Calculated properties

MACE-MPA-0 (machine-learned potential) predicts that Ge2 Si2 Ta1 V1 (C2/m) has a frequency of the lowest Γ-point optical mode (negative values denote imaginary frequencies) of 118.9 cm-1. PET-OMat-S (machine-learned potential) predicts that Ca1 In2 Se4 (Fd-3m) has a frequency of the lowest Γ-point optical mode (negative values denote imaginary frequencies) of 37.25 cm-1, a directionally averaged lattice thermal conductivity κ_L at 300 K of 1.216 W/(m·K) and a κ_l,avg (300 K, no isotope scattering) of 1.218 W/(m·K). DFT (PBEsol) predicts that Al2 Cu4 Hf1 Zn1 (P4/mmm) has a frequency of the lowest Γ-point optical mode (negative values denote imaginary frequencies) of 67.18 cm-1. r2SCAN meta-GGA predicts that SrLa2Te2F4 (I4/mmm) (on the lattice of SrLa2Se2F4) has a frequency of the lowest Γ-point optical mode (negative values denote imaginary frequencies) of 70.45 cm-1. PET-OMat-S+D3(BJ) (machine-learned potential) gives N2 O2 S3 (C2/c) (at 2 GPa) a frequency of the lowest Γ-point optical mode (negative values denote imaginary frequencies) of 50.59 cm-1. PET-OMat-S (machine-learned potential) gives ZrMoN (P31m) a frequency of the lowest Γ-point optical mode (negative values denote imaginary frequencies) of 120.2 cm-1. DFT (PBEsol) predicts that CaPdO3 (P63mc) has a frequency of the lowest Γ-point optical mode (negative values denote imaginary frequencies) of -196.2 cm-1, a mean high-frequency relative permittivity of 5.679 and a long-wavelength index of refraction (isotropic average) of 2.383. HSE06 hybrid DFT predicts that Cr3 N1 Pt1 (Pm-3m) (remark: not the ground state; doubtful) has a frequency of the lowest Γ-point optical mode (negative values denote imaginary frequencies) of 100.6 cm-1. BLYP predicts that hcp ruthenium has a frequency of the lowest Γ-point optical mode (negative values denote imaginary frequencies) of 177.8 cm-1. HSE06 hybrid DFT gives N2 Ta1 Y1 (R-3m) a frequency of the lowest Γ-point optical mode (negative values denote imaginary frequencies) of 127.5 cm-1. MACE-MPA-0 (machine-learned potential) gives Cu2 Ge1 Hg1 S1 Te3 (Cm) a frequency of the lowest Γ-point optical mode (negative values denote imaginary frequencies) of 30.35 cm-1. DFT (PBEsol) predicts that Hf1 Mo4 Sc1 (F-43m) (at 2.5 GPa) has a frequency of the lowest Γ-point optical mode (negative values denote imaginary frequencies) of 141.6 cm-1. DFT (PBEsol) predicts that Hf2 Pd1 Ru1 (Fm-3m) has a frequency of the lowest Γ-point optical mode (negative values denote imaginary frequencies) of 114.9 cm-1. DFT (PBEsol) predicts that TiPt2Cu (I4/mmm) has a frequency of the lowest Γ-point optical mode (negative values denote imaginary frequencies) of 114.0 cm-1, a ρ_ab (phonon-limited, 300 K) of 14.29 μΩ·cm, a c-axis resistivity due to electron-phonon scattering at 300 K of 5.381 μΩ·cm, an EPC constant λ of 0.177 and an electronic mean free path at T = 300 K of 13.23 nm. rigid-ion Morse (force field) predicts that Ca2 O8 Zr3 (C2/m) has a frequency of the lowest Γ-point optical mode (negative values denote imaginary frequencies) of 137.1 cm-1. DFT (PBEsol) gives Ga2SbSe4 (I4/m) a frequency of the lowest Γ-point optical mode (negative values denote imaginary frequencies) of -51.70 cm-1. r2SCAN meta-GGA gives antiperovskite Mn3AgN (Pm-3m) (remark: not the ground state) a frequency of the lowest Γ-point optical mode (negative values denote imaginary frequencies) of 149.6 cm-1. r2SCAN meta-GGA gives Al1 Mg1 Pt2 (I4/mmm) (on the lattice of MgPt2In) a frequency of the lowest Γ-point optical mode (negative values denote imaginary frequencies) of 43.33 cm-1. rVV10 predicts that Ga1 S2 Sb3 Se2 Te2 (Cm) has a frequency of the lowest Γ-point optical mode (negative values denote imaginary frequencies) of 35.47 cm-1. r2SCAN meta-GGA predicts that TiSi (titanium monosilicide) (P4/mmm) (on the lattice of TiAl) has a frequency of the lowest Γ-point optical mode (negative values denote imaginary frequencies) of 157.1 cm-1. r2SCAN+D3(BJ) predicts that La2GaAl (R3m) has a frequency of the lowest Γ-point optical mode (negative values denote imaginary frequencies) of 96.36 cm-1. PET-OMAD-S (machine-learned potential) predicts that As2 P1 Rb1 Sr3 Zn1 (Pmm2) has a frequency of the lowest Γ-point optical mode (negative values denote imaginary frequencies) of -40.99 cm-1. r2SCAN meta-GGA gives hexagonal lanthanum oxide (+1.2% shear strain between [0001] and [11-20]) a frequency of the lowest Γ-point optical mode (negative values denote imaginary frequencies) of 101.3 cm-1, a directionally averaged lattice thermal conductivity κ_L at 300 K of 3.903 W/(m·K), a lattice contribution to the thermal conductivity normal to the c axis at 300 K of 4.012 W/(m·K), a κ_L along the c axis at 300 K of 3.687 W/(m·K) and a κ_l,avg (300 K, no isotope scattering) of 3.905 W/(m·K). GFN1-xTB (tight binding) gives Al3 As2 P1 (I-4m2) (+1.6% biaxial strain in the (110) plane, other dimensions held) a frequency of the lowest Γ-point optical mode (negative values denote imaginary frequencies) of 66.27 cm-1. r2SCAN meta-GGA predicts that ZnGa2O4 (zinc gallate) (Imma) has a frequency of the lowest Γ-point optical mode (negative values denote imaginary frequencies) of 103.4 cm-1, a directionally averaged lattice thermal conductivity κ_L at 300 K of 19.73 W/(m·K) and a κ_l,avg (300 K, no isotope scattering) of 20.10 W/(m·K). Experimentally, ZnGa2O4 (Fd-3m) has a thermal conductivity of 22.9 W/(m K) (single crystal, 295 K, 2-omega method). PBEsol0 gives As2 B1 Rb3 (C2/c) (at 4.5 GPa) a frequency of the lowest Γ-point optical mode (negative values denote imaginary frequencies) of 44.99 cm-1. DFT (PBEsol) predicts that Ca2 La1 Ni1 Sr1 (P4/mmm) (-2.25% biaxial strain in the (100) plane) has a frequency of the lowest Γ-point optical mode (negative values denote imaginary frequencies) of 50.96 cm-1. MACE-MPA-0 (machine-learned potential) gives As4 O3 Rh4 S1 (Cm) a frequency of the lowest Γ-point optical mode (negative values denote imaginary frequencies) of 76.21 cm-1. PET-OMat-S (machine-learned potential) predicts that Mo1 Ta4 Ti1 (C2/m) (-0.75% uniaxial strain along [100]) has a frequency of the lowest Γ-point optical mode (negative values denote imaginary frequencies) of 98.64 cm-1. DFT (PBEsol) predicts that Au1 Nb1 Ti1 (P4/nmm) (at 4 GPa) has a frequency of the lowest Γ-point optical mode (negative values denote imaginary frequencies) of 84.77 cm-1. DFT (PBEsol) gives Mg2 Sc1 Zr2 (I4/mmm) a frequency of the lowest Γ-point optical mode (negative values denote imaginary frequencies) of 92.27 cm-1. SevenNet-0 (machine-learned potential) predicts that Ti2CoPb (F-43m) (on the lattice of Ti2CoAl) has a frequency of the lowest Γ-point optical mode (negative values denote imaginary frequencies) of 128.0 cm-1.